Computed values

NiPd2Te2 (nickel palladium telluride) (Ibam), isolated Ga impurity | DFT-r2SCAN (remark: it replaces Te; with a chemical potential of -0.4 eV for the replaced atom) | E_sol relative to the pure solute element -0.74 eV
MgGaVO4 (magnesium gallium vanadium oxide) (Imma), (101) surface, top layer half a layer of O, then MgV2, from the bulk band edges | r2SCAN+U | VBM depth below vacuum 5.79 eV
Mg-La-Ir-Au compound Mg3La3Ir2Au (P-62m), (10-10) surface, 13.1 Å film | HISS | workfunction 2.36 eV
C4H14MgN2O10P2 (P21) | r2SCAN+rVV10 | E_hull 142 meV atom⁻¹ | E_coh per atom 4.46 eV per atom | volumetric mass density 1.99 g/cm^3
Mn-Cu-Ga compound MnCu2Ga (Fm-3m), (110) surface, 6.2 Å film | BEEF-vdW | workfunction 4.72 eV
matlockite-type SrBrF (P4/nmm), at 300 K | DFT-r2SCAN | lattice thermal conductivity κ_L of an individual 100 nm crystallite along the a axis 2.9 W m⁻¹ K⁻¹ | intragranular κ_lat along the b axis (grain size 100 nm) 2.9 W m⁻¹ K⁻¹ | c-axis lattice thermal conductivity of a single 100 nm grain 1.6 W m⁻¹ K⁻¹
C2H8NO2P (P21/c) | r2SCAN+rVV10 | E_hull 57 meV atom⁻¹ | E_coh per atom 4.10 eV per atom | volumetric mass density 1.58 g/cm^3
Cs8HfMo6O24 (cesium hafnium molybdenum oxide) (C2/m) | DFT-r2SCAN | C46 2.2 GPa
CsAg2Br3 (Cmcm) | r2SCAN+rVV10 | splitting of the top two valence bands 0.02 eV
potassium fluoride (100) (Fm-3m) on top of RbHoSe2 (10-14) (R-3m) | r2SCAN+rVV10 | work of interfacial separation 0.402 J m⁻² | shortest nearest-neighbour distance across the interface 2.19 angstrom | interface dipole (ID) -1.68 eV
trigonal Ti2C (R-3m) | DFT-r2SCAN | compression modulus 143 GPa
Y-Pt-Al compound Y6Pt13Al4 (Im-3m) | DFT-r2SCAN | C11 218 GPa | C12 127 GPa | C44 78.3 GPa
Fr5Sr3PtBi3 (Pmn21) | r2SCAN+rVV10 | shear elastic modulus 9 GPa | tensile modulus 22 GPa
Ta-Fe-Ru-Ir compound TaFeRuIr (Pmmm) | DFT-r2SCAN | Fe-projected spin moment magnitude from a calculation with spin-orbit coupling 2.97 μB
C10H8O6Zn (C2/c) | r2SCAN+rVV10 | number of electrons in occupied 2p states per O atom 4.6 | centroid of the occupied O 2p PDOS (E_VBM = 0) -4.10 eV
C8H18Cl2N2O2Zn (P-1) | r2SCAN+rVV10 | B/G ratio 2.53 | longitudinal sound velocity v_L 3.59 km/s | sound velocity v_T (shear mode) 1.83 km/s | average acoustic velocity 2.05 km/s | Debye temperature 292 K | glass limit of κ_lat 0.93 W m⁻¹ K⁻¹
VNi3Se4 (P-43m) | DFT-PBEsol | density of states within about 0.4 eV of the Fermi energy 0.861 states/eV per atom
BaNb2O6 (barium niobium oxide) (Pbam) | r2SCANh | calculated smallest direct gap 4.49 eV | calculated band gap including spin-orbit coupling 3.94 eV | volumetric mass density 5.61 g/cm^3 | decomposition energy (negative if stable) -54 meV atom⁻¹ [experiment: BaNb2O6 (phase not stated): density 5.44 g/cm³; BaNb2O6 (C2221): band gap 3.77 eV (powder, diffuse reflectance)]
Mg2HgCdSe4 (magnesium mercury cadmium selenide) (I-42m) | r2SCAN+rVV10 | volumetric mass density 5.15 g/cm^3 | decomposition energy (negative if stable) 26 meV atom⁻¹ | E_coh per atom 3.02 eV per atom
In3B2Sb3P2 (C2/m) | DFT-r2SCAN (remark: doubtful: it includes the strain energy of another functional's geometry) | formation energy per atom 0.26 eV per atom
YSc4AlN6 (yttrium scandium aluminum nitride) (Pmmm) | DFT-HSE06 | a-axis lattice constant 3.164 angstrom | b 4.542 angstrom | lattice parameter c 9.528 angstrom | volumetric mass density 4.605 g/cm^3 | mean NN distance 2.205 angstrom
Ni-In-Bi compound NiIn6Bi2 (P-62m) | PET-OMat-S (machine-learned potential) | elastic constant C44 14.93 GPa | Hill-averaged Poisson ratio 0.377 | longitudinal sound velocity v_l (polycrystalline) 2.814 km/s | transverse sound velocity v_t of the polycrystalline aggregate 1.252 km/s | Debye characteristic temperature from elastic data 140.7 K
AlN (aluminum nitride), complex formed by a nitrogen-site vacancy and aluminum-site beryllium | DFT-HSE06 | pair binding energy (energy cost of separating the pair) for Be_Al^{0} + V_N^{2+} -> (Be_Al-V_N)^{2+} 2.85 eV | pair binding energy (energy cost of separating the pair) for Be_Al^{0} + V_N^{1+} -> (Be_Al-V_N)^{1+} 2.19 eV | pair binding energy (energy cost of separating the pair) for Be_Al^{1-} + V_N^{1+} -> (Be_Al-V_N)^{0} 1.46 eV | pair binding energy (energy cost of separating the pair) for Be_Al^{1-} + V_N^{0} -> (Be_Al-V_N)^{1-} 0.61 eV
MgTl2S4 (magnesium thallium sulfide) (R-3m) | r2SCAN+D3(BJ) | formation energy per atom -0.69 eV per atom
CaY2Ni9 (R3m) | DFT-r2SCAN | atomic volume 14.1 Å^3/atom
Ba3Pt2Sb4 (barium platinum antimonide) (C2/m) | r2SCAN+rVV10 | interband part of Im ε(ω) at a photon energy of 3 eV 13 | interband part of Im ε(ω) at a photon energy of 5 eV 6.8
SrAl2S4 (strontium aluminum sulfide) (Fddd), aluminum on the sulfur site, site 32h at 0.0 0.25 0.67 | r2SCAN with HSE06 band edges (remark: further charges may be stable) | zero-phonon transition energy for hole capture by the q = 0 defect 2.50 eV | reorganization energy for hole capture by the q = 0 defect 0.57 eV | mean phonon energy E_ph for capture of a hole by the 0 charge state 35 meV | classical barrier for nonradiative hole capture in charge state 0 1.63 eV | emission peak energy for radiative hole capture in charge state 0 1.93 eV | emission FWHM at 300 K for hole capture in charge state 0 0.43 eV
RbLiNpO3 (rubidium lithium neptunium oxide) (Cmcm) | DFT-r2SCAN | E_hull 0.0 meV atom⁻¹ | E_coh per atom 5.23 eV per atom | volumetric mass density 6.42 g/cm^3 | DFT+SOC formation energy -2.694 eV per atom
NaH2N (P-421m) | rSCAN | calculated E_gap 3.05 eV
SrNi5 (P6/mmm) | DFT-r2SCAN | atomic volume 14.2 Å^3/atom
Ba3Fe2SnO9 (barium iron tin oxide) (P4/mmm), iron-site zinc, 1 in 4 | DFT-HSE06 (remark: doubtful: the cell isn't fully relaxed) | substitutional energy 2.16 eV
amorphous Si76Sc19Ti5 oxide | a learned potential | specific mass 2.403 g/cm^3 | atomic number density 67.000 atoms/nm³ | coordination number averaged over all cations 4.260